Crystal & Space group & experiment & Theory & Remark & Result \\
\hline
ordered Ga1.5Al0.5O3 & R3 & Ga1.5Al0.5O3 (alloy, monoclinic beta, C2/m): band gap 5.15 eV (film, XPS energy loss onset) & HSE06 & - & calculated smallest direct gap 5.45 eV \\
TlSH & Cmcm & - & HSE06 & - & calculated smallest direct gap 1.72 eV; bandgap calculated with spin–orbit coupling (SOC) 1.09 eV; calculated E_g^dir (with SOC) 1.57 eV \\
C14H16F3NO2 & P-1 & - & HSE06 & - & calculated smallest direct gap 5.42 eV; bandgap calculated with spin–orbit coupling (SOC) 5.34 eV \\
V2Mg2O7 & C2/c & - & HSE06 & - & calculated smallest direct gap 4.85 eV; bandgap calculated with spin–orbit coupling (SOC) 4.73 eV \\
SrGe4O9 & P321 & - & HSE06 & - & calculated smallest direct gap 5.21 eV; bandgap calculated with spin–orbit coupling (SOC) 5.21 eV \\
Sn2UNa2S6 & C2/m & - & HSE06 & - & calculated smallest direct gap 1.37 eV; bandgap calculated with spin–orbit coupling (SOC) 1.10 eV; calculated E_g^dir (with SOC) 1.10 eV \\
wurtzite MgSe & P63mc & MgSe (zinc blende, F-43m): band gap 4.05 eV (300 K) & r2SCAN+rVV10 & - & calculated smallest direct gap 3.33 eV \\
AlInCdTe4 & I-4 & - & HSE06 & - & calculated smallest direct gap 2.14 eV \\
Pu2SeF4 & R-3m & - & r2SCAN & - & calculated smallest direct gap 0.39 eV \\
Cu2Fe3TiP6O24 & P1 & - & HSE06 & - & calculated smallest direct gap 0.37 eV \\
Sn3Sr2O8 & P63mc & - & HSE06 & - & calculated smallest direct gap 3.75 eV; bandgap calculated with spin–orbit coupling (SOC) 3.65 eV; calculated E_g^dir (with SOC) 3.75 eV \\
NdKSiSe4 & P21 & - & HSE06 & 4f levels left out & calculated smallest direct gap 3.05 eV \\
HgCuRb2F6 & I4/mmm & - & r2SCAN+U & - & calculated smallest direct gap 2.51 eV; bandgap calculated with spin–orbit coupling (SOC) 2.47 eV \\
KGd2CuS4 & Cmcm & - & HSE06 & - & calculated smallest direct gap 2.05 eV \\
Hg2CdSe3 & Imm2 & - & HSE06 & - & calculated smallest direct gap 0.37 eV \\
BiAsO4 & P21/c & - & r2SCAN+rVV10 & - & calculated smallest direct gap 4.09 eV \\
Au2CuF12 & C2/c & - & HSE06 & - & calculated smallest direct gap 3.18 eV; bandgap calculated with spin–orbit coupling (SOC) 3.20 eV \\
Hf3GeO8 & I-42m & - & HSE06 & - & calculated smallest direct gap 6.57 eV; bandgap calculated with spin–orbit coupling (SOC) 6.37 eV; calculated E_g^dir (with SOC) 6.49 eV \\
Al2ZnSiN4 & I-42m & - & r2SCAN & - & calculated smallest direct gap 4.06 eV \\
Al2SiO4F2 & Pnma & - & r2SCAN & - & calculated smallest direct gap 6.93 eV \\
VGaO4 & C2/m & - & r2SCANh & - & calculated smallest direct gap 3.58 eV; bandgap calculated with spin–orbit coupling (SOC) 3.47 eV; ρ 4.56 g/cc; energy relative to competing phases 26 meV per atom \\
AlZn2YSe5 & R3m & - & HSE06 & - & calculated smallest direct gap 1.11 eV; bandgap calculated with spin–orbit coupling (SOC) 0.98 eV \\
Bi2TbTl3S6 & C2/m & - & HSE06 & 4f levels left out & calculated smallest direct gap 1.96 eV \\
Y2Te2S & Ibam & - & HSE06 & - & calculated smallest direct gap 1.44 eV; bandgap calculated with spin–orbit coupling (SOC) 0.44 eV; calculated E_g^dir (with SOC) 1.41 eV \\
OsTl3K2O6 & C2/m & - & HSE06 & - & calculated smallest direct gap 0.29 eV \\
C3H8NNaO6S & P21/c & - & r2SCAN+rVV10 & - & calculated smallest direct gap 5.73 eV \\
AlCa3P3 & Cmce & - & HSE06 & - & calculated smallest direct gap 1.88 eV; bandgap calculated with spin–orbit coupling (SOC) 1.88 eV \\
MoV3O6 & R3 & - & HSE06 & - & calculated smallest direct gap 1.81 eV \\
Ba3Al2Bi4 & C2/c & - & HSE06 & - & calculated smallest direct gap 0.80 eV; bandgap calculated with spin–orbit coupling (SOC) 0.30 eV; calculated E_g^dir (with SOC) 0.34 eV \\
Ni3Ge3V2O12 & I212121 & - & r2SCAN+U & - & calculated smallest direct gap 1.54 eV \\
InZnNa2F8 & P2/m & - & HSE06 & - & calculated smallest direct gap 1.84 eV \\
InGe2As & Pmm2 & - & HSE06 & - & calculated smallest direct gap 0.32 eV \\